Values from experiment

composition	unit-cell volume (experimental)
EuTiO3 (cubic perovskite, Pm-3m, Z = 1, 300 K, synchrotron powder x-ray diffraction)	59.53 Å³, or 11.91 Å³ per atom
Nd3Ga5O12 (garnet, Ia-3d, 160 atoms per cell)	1953 Å³, or 12.21 Å³ per atom
Pd25Ge9 (P-3, 34 atoms per cell, X-ray diffraction)	495.9 Å³, or 14.59 Å³ per atom
FeS (troilite, P-62c, 24 atoms per cell)	361.9 Å³, or 15.08 Å³ per atom
SiO2 (keatite, P41212, Z = 12)	479.2 Å³, or 13.31 Å³ per atom
H2C3SN (P212121, Z = 8, 293 K, diffraction)	719.6 Å³, or 12.85 Å³ per atom
CsCl2I (CsCl2I type, R-3m, hexagonal axes, Z = 3, 299 K)	423.6 Å³, or 35.30 Å³ per atom
Na2Tl (C2221, 48 atoms per cell, diffraction)	1447 Å³, or 30.14 Å³ per atom